* NaH2N [P-42_1m], -1.5% (001) biaxial strain, out-of-plane dimension fixed: rVV10 (remark: without LO-TO splitting) highest zone-center phonon frequency 3267 cm-1; vs measured: unstrained NaH2N (Fddd): highest zone-centre phonon 3258 cm⁻¹ (powder, 295 K, Raman spectroscopy)